First-principles data

## triclinic CaSi2O5, conduction electrons
HSE06 + spin-orbit coupling results
highest power factor over relaxation time (300 K): 2.8 ×10¹⁰ W/(m K² s)
highest power factor over relaxation time (600 K): 7.7 ×10¹⁰ W/(m K² s)
highest power factor over relaxation time (900 K): 14 ×10¹⁰ W/(m K² s)

## Mn6CoRu5 (space group Immm)
r2SCAN results
net magnetic moment: 1.65 μB/atom

## Y3Se2S2 (space group C2/m)
r2SCAN+rVV10 results
field gradient Vzz (Se): -1.88 ×10²¹ V/m²
field gradient's asymmetry (Se): 0.40
field gradient Vzz (S): -1.27 ×10²¹ V/m²
field gradient's asymmetry (S): 0.72
quadrupole coupling size (S): 2.13 MHz
highest NQR line (S): 1.15 MHz

## CoPdAgIn (space group Pmmm)
r2SCAN results
remark: without LO-TO splitting
highest zone-center phonon frequency: 196 cm-1

## stannite CuZn2GaS4
r2SCAN results
strongest Raman line: 300 cm-1
strongest Raman line percent of area: 43
strongest Raman line efficiency: 1300 ×10⁻⁹ per cm per sr
total Raman efficiency: 3000 ×10⁻⁹ per cm per sr
mean electronic permittivity: 6.29

## W2MoGeC4 (space group P3m1), +1% biaxial strain in the (11-20) plane
PBEsol results
lowest optical phonon at the zone centre (negative if imaginary): 47.42 cm⁻¹

## 1T-HfS2
r2SCAN and r2SCAN+rVV10 results
electronic permittivity: 7.49
ionic permittivity: 17.7
refractive index: 2.74
birefringence: 0.781
reflectance below the gap: 0.216
electronic polarisability: 11.0 Å³ per formula unit
measured: electronic permittivity = 6.2 (in the basal plane), refractive index = 2.49

## Rb4GaBr7 (space group C2)
r2SCAN+rVV10 shifted to the HSE06 gap results
onset of direct absorption at 1 per μm: 3.84 eV
calculated onset above band gap: 0.10 eV
direct absorption at 589 nm: 0.00 per μm
efficiency of an ideal solar cell 0.5 μm thick by direct absorption: 0.3 %

## Ca2Ni5Zn5 (space group Pmmm)
r2SCAN results
colour CIELAB (L*): 80
colour CIELAB (a*): 1
colour CIELAB (b*): 10
colour CIELAB (C*): 10

## Mn2FeGe (space group F-43m)
r2SCAN results
interband ε2 (0.5 eV): 70
interband ε2 (0.75 eV): 44
interband ε2 (1 eV): 30
interband ε2 (1.25 eV): 26
interband ε2 (1.5 eV): 22
interband ε2 (2 eV): 23

## GeSb4S7 (space group P21/m), antimony interstitial
HSE06 results
remark: further charges may be stable
transition level above valence band (+3/-1): 1.12 eV
transition level below conduction band (+3/-1): 0.50 eV

## ScNbO4 (space group C2/m)
r2SCAN results
transverse speed of sound in a polycrystal: 3.656 km/s
elastic Debye temperature: 510.9 K

## AuSn(10-11)/Mg3Sb2(10-11) junction
r2SCAN+rVV10 results
shortest distance across: 2.65 Å

## C19H12CoN4O4 (space group Cc)
r2SCAN+rVV10 results
shear modulus: 8.2 GPa
Young's modulus: 21.6 GPa
Poisson ratio: 0.32
density: 1.75 g/cm³
hydrostatic bulk modulus: 15.2 GPa
universal anisotropy index: 13

## Ta2AlC MAX phase (space group P63/mmc), Cr substituting for Al, 1 in 8
MACE-MPA-0 (machine-learned potential) results
substitution energy: 1.86 eV

## TiIrGe (space group P-62c)
SCAN results
density of states within about 0.4 eV of the Fermi level: 0.377 states/eV per atom

## C13H11ClCuN3 (space group Cmc21), bromine incorporated on the chlorine sublattice, in equilibrium with the phases into which the crystal would decompose
r2SCAN+rVV10 with HSE06 band edges results
formation energy with Fermi level in mid gap: 0.02 eV

## Mg2Cr3O8 (space group P63mc)
r2SCAN+U shifted to the HSE06 gap results
calculated onset above band gap: 0.09 eV
onset of direct absorption at 10 per μm: 2.34 eV
direct absorption at 589 nm: 0.00 per μm
efficiency of an ideal solar cell 0.5 μm thick by direct absorption: 18.5 %

## Ba2PtPdGe4 (space group Amm2)
MACE-MPA-0 (machine-learned potential) results
formation energy: -0.64 eV/atom

## SrFe3(P2O7)2 (space group P21/c), at 300 K
r2SCAN+U results
lattice thermal conductivity: 3.0 W/(m K)
isotopically pure lattice thermal conductivity: 3.0 W/(m K)
lattice thermal conductivity in 100 nm grains: 2.3 W/(m K)
lattice thermal diffusivity: 1.3 mm²/s
isochoric heat capacity: 2.32 MJ/(m³ K)
heat capacity weighted anharmonic linewidth percent of frequency: 1.9

## Ce2PaS6 (space group Immm)
r2SCAN results
formation energy: -2.08 eV/atom

## BaCaHg2Ge2 (space group P-3m1), 1 + 1 superlattice
r2SCAN results
density: 7.421 g/cm³
mean distance to the nearest neighbour: 2.915 Å
lattice constant a: 4.632 Å
lattice constant c: 8.719 Å
mean distance from Ba to its 12 nearest neighbours: 3.602 Å
mean distance from Ca to its 12 nearest neighbours: 3.311 Å

## SrSnO3 (space group R-3c)
r2SCAN results
volume: 13.3 Å³/atom
measured: SrSnO3 (Pnma): volume = 13.07 Å³/atom (diffraction)

## ZnSiAsP (space group Cc)
r2SCAN results
shear modulus: 54.1 GPa
Young's modulus: 134 GPa
Poisson ratio: 0.24
density: 4.11 g/cm³
hydrostatic bulk modulus: 85.0 GPa
universal anisotropy index: 0.49

## Ca3Al2As4 (space group C2/c), vanadium incorporated on the aluminum sublattice, in the growth that favours it most
r2SCAN with HSE06 band edges results
formation energy with Fermi level at valence band top (charge -4): 7.48 eV

## CaBe2Ge2-type NdNi2As2
r2SCAN results
mean Bader basin volume (Nd): 18.6 Å³
mean Bader basin volume (Ni): 13.1 Å³
mean Bader basin volume (As): 18.9 Å³

## CsK2Mo3F12 (space group R-3m)
r2SCAN+U results
quadrupole coupling size (K): 2.05 MHz
highest NQR line (K): 1.03 MHz
field gradient Vzz (Mo): -11.7 ×10²¹ V/m²
field gradient's asymmetry (Mo): 0.09
quadrupole coupling size (Mo): 6.24 MHz
highest NQR line (Mo): 1.87 MHz

## VMnC (space group P21212)
r2SCAN results
shear modulus: 103 GPa
Young's modulus: 255 GPa

## CsK2CdF5 (space group Immm), (100) facet, 8.7 Å film
HSE06 results
surface energy: 0.27 J/m2

## CsDyGeBr6 (space group P312)
r2SCAN+rVV10 results
remark: 4f levels left out
energy above hull: 46 meV/atom
density: 3.95 g/cm³

## CaAu2Zn10 (space group Fmmm)
r2SCAN results
field gradient Vzz (Ca): -1.00 ×10²¹ V/m²
field gradient's asymmetry (Ca): 0.33
quadrupole coupling size (Ca): 0.989 MHz
highest NQR line (Ca): 0.210 MHz

## Nb2V4O9 (space group Pbcn)
r2SCAN+U results
bulk modulus: 165 GPa